Task: estimate the r²SCAN+rVV10 result for monoclinic GaK2RbI4 (P2/m).
Answer: mean electron effective mass 0.64 electron masses

Task: estimate the r²SCAN+rVV10 result for CuInHfTe<sub>2</sub>Se (Cmcm).
Answer: field gradient Vzz (Cu) 1.71 ×10²¹ V/m², field gradient's asymmetry (Cu) 0.38, quadrupole coupling size (Cu) 9.09 MHz, highest NQR line (Cu) 4.65 MHz, field gradient Vzz (In) -2.45 ×10²¹ V/m² and field gradient's asymmetry (In) 0.01

Measurements on unstrained ZnTe (P63mc) find a volume of 27.59 Å³/atom (diffraction).
Q: What does PET-MAD-S 1.6 (machine-learned potential) give for hexagonal ZnTe (P6<sub>3</sub>mc) (+0.75% (10-10) biaxial strain)?
A: The volume is 28.8 Å³ per atom.

Task: estimate the HSE06 hybrid DFT result for LaCuTe (P-6m2) (fixed LaPdTe cell).
Answer: lowest optical phonon at the zone centre (negative if imaginary) -52.62 cm⁻¹

Q: What does r²SCAN+rVV10 give for In<sub>6</sub>MoO<sub>12</sub> (R-3)?
A: The largest acousto-optic figure of merit for longitudinal sound is 0.70 10⁻¹⁵ s³/kg, the largest Brillouin figure n⁷p²/ρv is 59.5 10⁻⁹ m² s/kg, the change of the mean refractive index with pressure is -1.74 10⁻³ per GPa and the largest stress-optic coefficient is 6.22 per TPa.

Task: estimate the r2SCAN meta-GGA result for a VPd<sub>3</sub> contact on Si(110).
Answer: interface energy -0.90 J/m²

Q: What does r²SCAN + SOC give for Cr<sub>2</sub>NiPt<sub>6</sub> (Fmmm)?
A: The magnetic anisotropy constant is 0.61 MJ/m³.

Task: estimate the r²SCAN+U result for Co<sub>3</sub>B<sub>7</sub>O<sub>13</sub>I (R3c) (600 K).
Answer: cubic forces at classical thermal displacements percent of harmonic 14, four phonon percent of heat carrying phonons scattering 11 and tunnelling percent of conductivity 29

Task: estimate the HSE06 hybrid DFT result for Ba(NH<sub>3</sub>)(BH<sub>4</sub>)<sub>2</sub> (Pnma).
Answer: electronic permittivity 2.59, refractive index 1.61, birefringence 0.013, reflectance below the gap 0.054 and electronic polarisability 12.1 Å³ per formula unit

Q: What does r²SCAN+rVV10 give for CsLi2TlCl6 (Cm)?
A: The mean Bader basin volume (Cs) is 37.4 Å³, the mean Bader basin volume (Li) is 3.7 Å³, the mean Bader basin volume (Tl) is 18.0 Å³ and the mean Bader basin volume (Cl) is 32.8 Å³.

Task: estimate the r²SCAN+rVV10 result for AuBi3 (P21/m).
Answer: unscreened plasma energy of free electrons 5.35 eV, least unscreened plasma energy over polarisations 4.31 eV, lowest plasmon 13.96 eV, plasmonic quality −ε1/ε2 at 633 nm 0.69, sunlight absorbed by an opaque piece 25 % and daylight through a 10 nm film 13 %

Q: What does r2SCAN meta-GGA give for Ba<sub>2</sub>CaPt<sub>2</sub> (P4/mbm)?
A: The permittivity at 633 nm (ε1) is 5.0 and the permittivity at 633 nm (ε2) is 9.0.

Q: What does BLYP give for CaPtF (R-3m) (remark: doubtful: it includes the strain energy of another functional's geometry)?
A: The formation energy is -2.46 eV per atom.

Task: estimate the r2SCAN meta-GGA result for Ba<sub>8</sub>CaMg<sub>2</sub> (Immm).
Answer: energy above hull 65 meV/atom, cohesive energy 1.95 eV/atom and density 3.34 g/cm³

Q: What does r²SCAN+rVV10 give for MgBeTe<sub>2</sub> (I-42d)?
A: The distance to the next valence band is 0.00 eV.

Q: What does r2SCAN meta-GGA give for Nd<sub>2</sub>Co<sub>12</sub>P<sub>7</sub> (P-6)?
A: The mean Bader charge (Nd) is 1.53 e, the mean Bader charge (Co) is 0.15 e and the mean Bader charge (P) is -0.69 e.

Q: What does r²SCAN with HSE06 band edges give for Cr<sub>As</sub> in tetragonal As<sub>2</sub>O<sub>5</sub> (site 4a: 0.72 0.72 0)?
A: The unpaired electrons (charge +1) is 0.00, the unpaired electrons (charge 0) is 1 and the unpaired electrons (charge -1) is 2.

Q: What does r²SCAN with HSE06 band edges give for O<sub>i</sub> in Bi<sub>2</sub>PdZrO<sub>6</sub> (C2) (remark: further charges may be stable)?
A: The unpaired electrons (charge 0) is 0.00, the unpaired electrons (charge -1) is 1 and the unpaired electrons (charge -2) is 0.00.

Task: estimate the r²SCAN+rVV10 result for RbSrHgBi (F-43m).
Answer: energy above hull 37 meV/atom, cohesive energy 2.17 eV/atom, density 6.84 g/cm³ and formation energy with spin-orbit coupling -0.653 eV/atom

Task: estimate the r²SCAN+rVV10 and r²SCAN result for Bi<sub>2</sub>GeSe<sub>4</sub> (R3m).
Answer: electron Frohlich coupling 0.572, electron polaron binding 9.6 meV, electron polaron mass 0.52 m_e, hole Frohlich coupling 0.542, hole polaron binding 9.1 meV and hole polaron mass 0.51 m_e

Q: What does r2SCAN meta-GGA give for Ir<sub>2</sub>CoSi (Cmcm)?
A: The formation energy is -0.32 eV per atom.

Q: What does r2SCAN meta-GGA give for LiPaCS (R-3m)?
A: The mean Bader charge (Li) is 0.88 e, the mean Bader charge (Pa) is 2.24 e, the mean Bader charge (C) is -1.64 e and the mean Bader charge (S) is -1.47 e.

Task: estimate the r2SCAN meta-GGA result for SrMgPdAg (R3m).
Answer: states at the Fermi level 0.37 per eV per atom

Q: What does r²SCAN+rVV10 give for CsCl-type NdCd(100) on rock-salt NiO(100)?
A: The shortest distance across is 2.31 Å and the interface dipole is -0.83 eV.